DFT results

compound & space group & measured & functional & result \\
\hline
MgRh3Ir2 & C2/m & - & r2SCAN meta-GGA & energy of formation -0.15 eV/atom \\
Lu$_{2}$TiO$_{5}$ & Pnma, no. 62 & - & r2SCAN meta-GGA & calculated band gap 3.66 eV \\
NbO2F & P212121 & NbO2F (alloy, Pm-3m): band gap 3.1 eV (diffuse reflectance) & HSE06 hybrid DFT & calculated band gap 4.37 eV \\
magnesium gallate & R3m, no. 160 & MgGa2O4 (spinel, Fd-3m): refractive index 1.88 (single crystal, at 600 nm, ellipsometry), refractive index 2 (single crystal, at 300 nm, ellipsometry) & r2SCAN meta-GGA & refractive indices for light polarised (across c) 1.898; refractive indices for light polarised (along c) 1.861 \\